Calculated properties

Q: What does r2SCAN+U give for EuFe2(SeO3)4 (space group P2/m)?
A: The magnetization M is 0.00 μB per atom.

Task: estimate the r2SCAN+SOC result for Ta2Se3 (space group P21/m).
Answer: density of states within about 0.2 eV of the Fermi energy 0.384 states/eV per atom

Task: estimate the GGA-PBEsol result for AlLaZnIn2 (space group I-4m2) (remark: without LO-TO splitting).
Answer: top zone-centre optical mode 251 cm-1

Task: estimate the r2SCAN + spin-orbit coupling result for Ba2CaTe3 (space group Fddd).
Answer: r2SCAN Eg w/ SOC 1.61 eV

Task: estimate the r2SCAN+rVV10 with HSE06 band edges result for P63/mmc GaSe(0001) on C2/c Ta2O5(110).
Answer: valence band offset (GaSe relative to Ta2O5) 1.36 eV and conduction band offset (GaSe relative to Ta2O5) -1.54 eV

Task: estimate the HSE06+D3(BJ) result for C17H22O5S (space group P1) (at 6 GPa) (remark: doubtful: the cell isn't fully relaxed).
Answer: theoretical band gap Eg 4.43 eV

Q: What does HSE06 hybrid DFT give for TlGaSi2O6 (space group P1) (temperature: 300)?
A: The largest principal value of the lattice thermal conductivity tensor at room temperature (HSE06) is 1.63 W/m·K, the average lattice thermal conductivity without isotope scattering at room temperature from the Boltzmann transport equation using HSE06 is 1.20 W/m·K, the 4-phonon scattering normalised by total scattering for heat-transporting modes at room temperature (phonon Boltzmann equation, HSE06 hybrid DFT) is 34.8 %, the mean free path above which phonons carry half of the heat at room temperature (Boltzmann transport, HSE06) is 1.7 nm, the HSE06 lattice thermal conductivity in the a direction at room temperature from the phonon BTE is 0.84 W/m·K and the phononic thermal conductivity κph parallel to the crystallographic b axis at room temperature from the BTE at the HSE06 level is 1.63 W/m·K.

Task: estimate the r2SCAN meta-GGA result for CrFe7Al4 (space group P-3m1).
Answer: electronic DOS at the Fermi energy 0.50 per eV per atom

Q: What does r2SCAN meta-GGA give for Sr2YCu3O6 (space group P4/mmm)?
A: The average volume per atom is 13.7 Å3/atom.

Task: estimate the SCAN result for Al3P2As (space group I-4m2) (-0.5% biaxial strain in the (110) plane).
Answer: theoretical band gap Eg 1.76 eV

Q: What does r2SCAN meta-GGA give for BaPtO2 (space group Cmcm) (remark: has imaginary modes; without LO-TO splitting)?
A: The top zone-centre optical mode is 555 cm-1.

Q: What does r2SCAN+rVV10 give for Ba6Bi3As (space group P21/c)?
A: The m*_DOS (electrons) is 0.19 m_0, the effective conduction band density of states (300 K) is 2.1e+18 per cm³, the gap to the next-higher conduction band is 0.63 eV, the hole effective mass is 3.2 m_0, the hole density-of-states effective mass is 5.3 m_0 and the NV (300 K) is 3e+20 per cm³.

Q: What does r2SCAN+U give for Li8Mn3GeO9 (space group P31m)?
A: The net magnetization μ₀M with unconstrained spin directions is 0.00 T and the net moment per magnetic atom from an unconstrained noncollinear calculation is 0.00 μB.

Task: estimate the r2SCAN+rVV10 shifted to the HSE06 gap result for Cs4RbKBi2 (space group P-6m2).
Answer: theoretical excess of the optical onset over the energy gap 0.39 eV, threshold energy for direct absorption of 10 per micrometer 1.53 eV, α_dir(589 nm) 17 per μm and ideal solar conversion efficiency of a 0.5 micron thick PV cell without phonon-assisted absorption 7.9 %

Task: estimate the r2SCAN + spin-orbit coupling result for La2BiInO7 (space group Imma).
Answer: ratio of a-axis electrical conductivity to relaxation time at 900 K without doping 0.0013 ×10¹⁸ per Ω m s, σbb/τ at zero doping and T = 900 K 0.00085 ×10¹⁸ per Ω m s and c-axis electrical conductivity per relaxation time σ/τ of the undoped material at 900 K 0.00089 ×10¹⁸ per Ω m s

Q: What does isotropic Eliashberg theory in r2SCAN give for ScHf2Sn (space group Cmcm)?
A: The isotropic Eliashberg Tc is 0.0 K.

Q: What does r2SCAN+U shifted to the HSE06 gap give for Ra3Fe2AmO9 (space group P-3m1)?
A: The theoretical excess of the optical onset over the energy gap is 0.00 eV, the threshold energy for direct absorption of 10 per micrometer is 1.89 eV, the α_dir(589 nm) is 1.5 per μm and the ideal solar conversion efficiency of a 0.5 micron thick PV cell without phonon-assisted absorption is 23.9 %.

Q: What does r2SCAN meta-GGA give for Co2CuGa3 (space group P4/mmm)?
A: The lightness (L*) is 75, the CIELAB red-green coordinate a* is 0.00, the yellowness (b*) is 6 and the CIE 1976 a,b chroma is 6.

Task: estimate the r2SCAN+rVV10 result for Zn2AsI (space group I-42d).
Answer: heat of formation -0.38 eV atom⁻¹

Q: What does r2SCAN meta-GGA give for Ti2Ni5Ir (space group Pbam)?
A: The Ti local moment is -0.05 μB and the Ir local moment is 0.06 μB.

Q: What does r2SCAN+rVV10 and HSE06 give for NbP2Se6 (space group P1) (remark: signs depend on the cell's orientation)?
A: The piezo coefficient d11 is 0.6 pC/N, the piezo coefficient d12 is -0.7 pC/N, the piezo coefficient d13 is -0.8 pC/N, the piezo coefficient d14 is -4.2 pC/N, the piezo coefficient d15 is 0.9 pC/N and the piezo coefficient d16 is -9.7 pC/N.

Task: estimate the r2SCAN meta-GGA result for PuWN3 (space group Ama2).
Answer: average volume per atom 15.2 Å3/atom

Q: What does r2SCAN+rVV10 shifted to the HSE06 gap give for Cs3Sr2Cl7 (space group I4/mmm)?
A: The threshold energy for direct absorption of 1 per micrometer is 6.44 eV, the theoretical excess of the optical onset over the energy gap is 0.13 eV, the threshold energy for direct absorption of 10 per micrometer is 7.44 eV, the α_dir(589 nm) is 0.00 per μm and the ideal solar conversion efficiency of a 0.5 micron thick PV cell without phonon-assisted absorption is 0.0 %.

Q: What does SCAN+rVV10 give for V6RhNi (space group Pm-3)?
A: The heat of formation is -0.31 eV atom⁻¹.

Q: What does r2SCAN meta-GGA give for V2Rh5Pt5 (space group C2/m)?
A: The 450 nm reflectance is 75 %, the 550 nm reflectance is 75 %, the 633 nm reflectance is 75 % and the 650 nm reflectance is 75 %.

Q: What does r2SCAN meta-GGA give for fluorite-type GdH2?
A: The PDOS(EF) of gadolinium 5d orbitals per eV per atom of Gd is 0.62, the PDOS(EF) of gadolinium 4f orbitals per eV per atom of Gd is 0.028 and the PDOS(EF) of hydrogen 1s orbitals per eV per atom of H is 0.004.

Task: estimate the r2SCAN meta-GGA result for La4GeSi3 (space group Cm).
Answer: germanium electric field gradient (Vzz) -10.0 ×10²¹ V/m², EFG asymmetry parameter η at the Ge site 0.62, size of the Ge NMR quadrupolar coupling CQ 47.6 MHz and highest NQR transition frequency for Ge 7.69 MHz

Task: estimate the r2SCAN meta-GGA result for Ta2NiRh (space group P4mm).
Answer: ωp 3.83 eV, vF,rms 4.24 ×10⁵ m/s, ρ0λ product 15.2 ×10⁻¹⁶ Ω m², lowest free-carrier plasma energy 2.80 eV, largest principal value of ωp 4.25 eV and figure of merit ρλ along the optimal transport axis 12.2 ×10⁻¹⁶ Ω m²

Q: What does r2SCAN+rVV10 give for glassy Ge20Te30Se25S25 (remark: a learned potential made the glass; this method failed its lab check; its conductivities tend to be low)?
A: The Allen–Feldman κ at 100 K is 0.119 W/m·K, the Allen–Feldman κ at 150 K is 0.126 W/m·K, the Allen–Feldman κ at 200 K is 0.129 W/m·K, the Allen–Feldman κ at 250 K is 0.130 W/m·K, the Allen–Feldman κ at 400 K is 0.132 W/m·K and the Allen–Feldman κ at 500 K is 0.132 W/m·K.

Task: estimate the r2SCAN+rVV10 result for glassy 75.8SiO2·24.2Ga2O3 (remark: a learned potential made the glass; the cells have voids; this method failed its lab check; its conductivities tend to be low).
Answer: Allen–Feldman (AF) thermal conductivity at room temperature 0.650 W/m·K and heat diffusivity at room temperature 0.355 mm²/s

Q: What does HSE06 hybrid DFT give for a random substitutional alloy of SnS0.75Se0.25 (space group Pnma)?
A: The theoretical band gap Eg is 1.16 eV.
When SnS0.75Se0.25 (alloy, orthorhombic, Pnma) is measured, the smallest direct gap is 1.2 eV (film, UV-Vis transmission).

Q: What does SevenNet-l3i5 (machine-learned potential) give for MoCoRh5Ga (space group Pmmm)?
A: The bulk modulus B is 246 GPa.